Simulation summary

crystal  space group  system  measured  functional  result
ZnMnF4  I41md, no. 109  -  -  r²SCAN+U+rVV10  volume per atom 12.2 Å^3/atom
WMo2Se4S2  P-6m2, no. 187  -  -  r²SCAN+D4  density ρ 6.81 g/cm³; E_hull (compound itself excluded from the hull) 20 meV atom⁻¹
(110)-oriented chalcopyrite CuInTe2 surface  -  t_film = 8.7 Å  -  HSE06  E_vac − E_VBM 5.25 eV
Cu2RhPt  P4mm  -  -  PBEsol  density ρ 13.70 g/cm³; ⟨dNN⟩ 2.547 Å; lattice parameter a 2.693 Å; c lattice constant 7.100 Å; average nearest-neighbor distance at the 12-coordinate Cu site 2.596 Å
delafossite LuAgO2  -  temperature: 300  -  r2SCAN  largest principal value of the r2SCAN BTE lattice thermal conductivity tensor at room temperature 14.35 W m⁻¹ K⁻¹; κL (avg., isotopically pure, 300 K, r2SCAN-BTE) 12.79 W m⁻¹ K⁻¹; proportion of heat-carrying phonon scattering due to four-phonon interactions in an r2SCAN BTE calculation at room temperature 26 %; phonon MFP at 50% of cumulative κL at room temperature from the Boltzmann transport equation with r2SCAN 60.6 nm
ordered Hf0.5Ti1.5As  I4mm, no. 107  -  -  r2SCAN  density ρ 7.86 g/cm³; cohesive energy 5.31 eV per atom; D(EF) 0.50 per eV per atom
ordered Rb0.75K0.25H  Pm-3m, no. 221  -  -  PBEsol  conduction-band effective mass 0.50 m₀
Tl3CdSbO4  P-1, no. 2  -  -  r²SCAN+rVV10  net magnetic moment μ 0.00 μ_B/atom
c-BN  -  (111) in-plane biaxial strain of +0.5%  BN (hexagonal (layered), P63/mmc): smallest direct gap 6.42 eV (film, 300 K, photocurrent excitation spectroscopy)  GW (G0W0@PBE)  theoretical smallest direct gap 10.94 eV
LiAuI4  P21/c  -  -  optB86b-vdW  E_exfol 19.2 meV/Å^2
KZr2N3  I4/mmm  -  -  PBE  enthalpy of formation -1.30 eV per atom
VNBr2  C2/m  orbitals: Br N V  -  r²SCAN+rVV10  E_exfol 14.3 meV/Å^2; Br s contribution to the monolayer valence band maximum 0.0 %; monolayer VBM Br(p) fraction 17 %; N s contribution to the monolayer valence band maximum 0.0 %; monolayer VBM N(p) fraction 0.0 %; V s contribution to the monolayer valence band maximum 0.0 %